Simulation summary

With r²SCAN, we obtain for Ga<sub>4</sub>BP<sub>5</sub> (No. 119) a cell parameter a of 3.706 Å, a length of lattice vector c of 26.79 Å, a volumetric mass density of 4.014 g/cm³ and a mean nearest-neighbor separation of 2.268 Å. With r²SCAN, we obtain for Mg<sub>2</sub>CdZnTe<sub>4</sub> (magnesium cadmium zinc telluride) (No. 38) a cell parameter a of 4.519 Å, a lattice constant b of 9.067 Å and a length of lattice vector c of 12.81 Å. Calculations on rock-salt SrO with r2SCANh yield a cell parameter a of 5.151 Å. Experimentally, it has a = 5.15 Å (rock salt). With rev-vdW-DF2, we obtain for WV<sub>2</sub>S<sub>2</sub>Se<sub>4</sub> (No. 156) (NSP calculation) a cell parameter a of 3.247 Å, a length of lattice vector c of 19.42 Å, a volumetric mass density of 6.234 g/cm³ and a mean nearest-neighbor separation of 2.458 Å. With r²SCAN, we obtain for Ga<sub>4</sub>NP<sub>2</sub>As (No. 6) a cell parameter a of 6.094 Å, a lattice constant b of 3.713 Å and a length of lattice vector c of 6.463 Å. With r²SCAN, we obtain for a vanadium-for-titanium substitution in ordered inverse spinel Zn<sub>2</sub>TiO<sub>4</sub> (site fraction 1/4) a cell parameter a of 5.993 Å, a length of lattice vector c of 8.354 Å, an average distance from the dopant site to its 6 nearest neighbors of 1.946 Å and a lattice volume change on a per-atom basis of -0.537 %. Calculations on Hf<sub>2</sub>PtS<sub>5</sub>Se (No. 156) (+2% uniaxial deformation along [1-100]) with r2SCAN+D3(BJ) yield a cell parameter a of 3.667 Å, a length of lattice vector c of 17.00 Å, a volumetric mass density of 6.718 g/cm³, a mean nearest-neighbor separation of 2.504 Å, a shortest Se–X distance (X in the first shell) of 2.651 Å and a maximum distance from Se to its first-shell neighbors of 2.671 Å. Calculations on β-RuP<sub>4</sub> with LAK yield a cell parameter a of 4.777 Å, a lattice constant b of 7.247 Å, a length of lattice vector c of 7.614 Å, an angle between the b and c axes of 111.14 degrees, a β of 90.39 degrees and a lattice angle γ of 100.47 degrees. Experimentally, RuP4 (P-1) has a = 4.713 Å (diffraction, on the paper's own axes). With r²SCAN, we obtain for a beryllium-for-palladium substitution (Be<sub>Pd</sub>) (site 1 of 3) in PdSe (palladium selenide) (No. 84) (site fraction 1/16) a cell parameter a of 6.761 Å, a length of lattice vector c of 6.968 Å, an average distance from the dopant site to its 4 nearest neighbors of 2.331 Å and a lattice volume change on a per-atom basis of -0.726 %. With HSE06, we obtain for Cs<sub>3</sub>RbCu<sub>2</sub>P<sub>2</sub> (cesium rubidium copper phosphide) (No. 6) a cell parameter a of 6.387 Å, a lattice constant b of 6.307 Å, a length of lattice vector c of 6.940 Å, a volumetric mass density of 4.273 g/cm³, a mean nearest-neighbor separation of 2.918 Å and an angle β between the conventional lattice vectors a and c of 110.7 degrees. Calculations on Hf2FeIr2CuGa2 (P-4m2) with r²SCAN yield a cell parameter a of 4.396 Å and a length of lattice vector c of 6.229 Å. With r²SCAN, we obtain for a nickel-for-cobalt substitution (Ni<sub>Co</sub>) in CaRuCoSi<sub>2</sub> (calcium ruthenium cobalt silicide) (No. 119) (site fraction 1/5) a cell parameter a of 4.017 Å, a length of lattice vector c of 9.860 Å, an average distance from the dopant site to its 4 nearest neighbors of 2.362 Å and a lattice volume change on a per-atom basis of 0.031 %.